Task: estimate the DFT-r2SCAN result for GeSn6C (P3m1, trigonal) ((0001) in-plane biaxial strain of +1.2%).
Answer: unit cell dimension a 4.331 Å, c 14.36 Å, volumetric mass density 5.672 g/cc, mean nearest-neighbour distance 2.553 Å, shortest bond length from C to its first coordination sphere 2.209 Å and maximum first-shell bond length around carbon 2.209 Å

Task: estimate the DFT-r2SCAN result for demicheleite-(Br) (bismuth sulfobromide).
Answer: unit cell dimension a 8.372 Å, b-axis lattice constant 4.080 Å and c 10.128 Å
In experiments on it, a = 8.02, b = 4.01, c = 9.7 Å (diffraction, on the paper's own axes).

Task: estimate the DFT-r2SCAN result for ordered AlP0.75As0.25 (P-4m2, tetragonal) ((001) in-plane biaxial strain of +2%).
Answer: unit cell dimension a 3.984 Å, c 10.82 Å, volumetric mass density 2.667 g/cc, mean nearest-neighbour distance 2.401 Å, shortest bond length from P to its first coordination sphere 2.393 Å and maximum first-shell bond length around phosphorus 2.395 Å

Task: estimate the DFT-r2SCAN result for delta-MoN (P63mc) (at 5 GPa).
Answer: unit cell dimension a 5.714 Å, c 5.629 Å, volumetric mass density 9.178 g/cc, mean nearest-neighbour distance 2.138 Å, shortest bond length from Mo to its first coordination sphere 2.125 Å and maximum first-shell bond length around molybdenum 2.212 Å
Experiment gives MoN (hexagonal) at ambient pressure a density of 9.2 g/cm³ (298 K). Experiment gives MoN (hexagonal, P63mc) at ambient pressure a = 5.725, c = 5.608 Å (superstructure cell with doubled axes).

Task: estimate the DFT-HSE06 result for 3R-silver gallium oxide.
Answer: unit cell dimension a 3.002 Å, c 18.57 Å, volumetric mass density 7.202 g/cc, mean nearest-neighbour distance 2.025 Å, shortest bond length from Ag to its first coordination sphere 2.096 Å and maximum first-shell bond length around silver 2.096 Å
In the lab, AgGaO2 (R-3m) shows a = 2.991, c = 18.555 Å (3-layer polytype, powder XRD).

Q: What does DFT-r2SCAN give for Si incorporated on the P sublattice in low-temperature monoclinic bismuth phosphate (with 25% silicon)?
A: The unit cell dimension a is 6.525 Å, the b-axis lattice constant is 7.006 Å, the c is 8.128 Å, the doped-site bond distance d_avg, averaged over the 4 nearest neighbours is 1.634 Å and the change in average atomic volume is 0.588 %.

Q: What does DFT-r2SCAN give for stannite Cu2ZnGeTe4?
A: The unit cell dimension a is 6.033 Å and the c is 11.96 Å.
Experiment gives it a = 5.999, c = 11.918 Å (powder X-ray diffraction).

Q: What does r²SCAN+D3(BJ) give for PdO2F5 (P1, triclinic) (under an applied pressure of 0.5 GPa)?
A: The unit cell dimension a is 3.973 Å, the b-axis lattice constant is 4.738 Å, the c is 6.160 Å, the volumetric mass density is 4.017 g/cc, the mean nearest-neighbour distance is 1.730 Å and the volume change is -1.437 %.